Computed values

Formula  Space group  Case  Method  Result  experiment
kyawthuite (BiO4Sb)  #15  -  DD-r2SCANH with spin-orbit coupling  calculated E_g 4.83 eV  -
lanthanum lead carbide (La6Pb2C)  #225  -  r2SCAN+rVV10  theoretical density 7.75 g/cm³; cohesive energy of the solid 4.89 eV per atom  -
As2O11Si4  #8  -  r2SCAN+rVV10  theoretical density 2.75 g/cm³; cohesive energy of the solid 5.81 eV per atom  -
cadmium iron fluoride (CdFeF4)  #65  start: HSE06  spin-polarised G0W0 from HSE06  separation between the conduction band edge and the lowest unoccupied d level in G₀W₀ starting from HSE06 3.07 eV  -
rock salt CdTe  #225  -  r2SCAN+rVV10  E_f -0.40 eV per atom  CdTe (zincblende, F-43m): formation enthalpy -22.1 kcal/mol
BaY(BO3)(CO3)  P21/m  -  PBE  theoretical density 4.26 g/cm³; energy relative to competing phases 25 meV/atom; cohesive energy of the solid 6.57 eV per atom  -
potassium titanium sulfide (KTiS2)  #164  -  PBEsol  minimum optical phonon frequency ω_min at the Γ point (imaginary modes negative) 112.0 cm-1  -
NV⁻ defect in cubic SiC containing 3.6% carbon-13 and 0.5% silicon-29  -  -  r2SCAN with broken-symmetry determinants  singlet-minus-triplet energy difference 0.20 eV  -
PtCu intermetallic  #59  -  r2SCAN  atomic volume 13.6 Å³ per atom  -
Ba2F6OTi  #9  -  a learned potential, Reuss's bound at 300 K, on a structure that the potential relaxed and DFT didn't  Reuss bulk modulus at room temperature from a machine-learning interatomic potential 58.5 GPa  -
ordered Hg0.25Zn0.75O  #119  -  DD-r2SCANH with spin-orbit coupling  bandgap difference (lowest direct − fundamental, DD-r2SCANH) 0.17 eV  -
barium calcium silicide (BaCaSi)  #62  -  LAK  atomic volume 33.3 Å³ per atom  -
manganese titanium oxide (Mn3TiO6)  #146  -  r2SCAN+rVV10  theoretical density 5.10 g/cm³; energy relative to competing phases 68 meV/atom; cohesive energy of the solid 5.67 eV per atom  -
C4Ni2S6Ta7  #166  -  r2SCAN+rVV10  theoretical density 10.07 g/cm³; energy relative to competing phases 42 meV/atom; cohesive energy of the solid 7.08 eV per atom; DOS at the Fermi level 0.31 per eV per atom  -
LiF  Fm-3m  +0.5% uniaxial strain along [001]  PBE  atomic volume 8.4 Å³ per atom  unstrained LiF (Fm-3m): volume 8.17 Å³/atom (diffraction)
thorium magnesium hydride (ThMgH6)  #166  temperature: 600, doping: 21  scattering in proportion to the density of states in r2SCAN with spin-orbit coupling  Seebeck coefficient at 600 K and an electron concentration of 10²¹ cm⁻³ with a scattering rate proportional to the density of states -77 μV K⁻¹; p-type Seebeck coefficient S (p = 10²¹ cm⁻³, T = 600 K, τ⁻¹ ∝ DOS) 166 μV K⁻¹  -
copper manganese indium telluride (CuMn2InTe4)  #121  -  r2SCAN  atomic volume 30.8 Å³ per atom  -
Br3CdCs2I  #107  -  HSE06  calculated E_g 3.29 eV  -
MnO8P2Sr  #147  -  r2SCAN+U  calculated E_g 2.35 eV  -
zirconium titanium beryllium silicide (ZrTi3Be3Si3)  #38  -  r2SCAN  rigidity modulus 96 GPa; modulus of elasticity in tension 235 GPa  -
CuAl2 intermetallic  #123  cell parameters taken from IrAl2  PBEsol  density of states N(E) averaged over approximately E_F ± 0.2 eV 0.341 states/eV per atom; mean Fermi velocity ⟨v_F⟩ 9.755 10⁵ m/s; orientationally averaged unscreened plasma frequency 7.847 eV; intraband plasma frequency ω_p (E ∥ ab) 7.602 eV; c-axis Drude plasma frequency 8.316 eV; directionally averaged resistivity–mean free path product 9.036 10⁻¹⁶ Ω m²  -
Lu4N2Se3  #12  -  HSE06  calculated smallest direct band-gap energy E_g,dir 2.35 eV  -
3 µm thick silicon with 1.5 × 10¹⁵ cm⁻³ background doping and Se–Al centers  -  -  VASP (PBE, full mesh)  VBM-referenced energy of the first level 0.767 eV; depth of the last level below the conduction band edge 0.387 eV; base-10 logarithm of the dark current density -17.9 A/cm²  -
AuIn2 intermetallic  #225  -  revPBE  E_f -0.20 eV per atom  formation enthalpy -18 kcal/mol, or -0.26 eV/atom (298.15 K)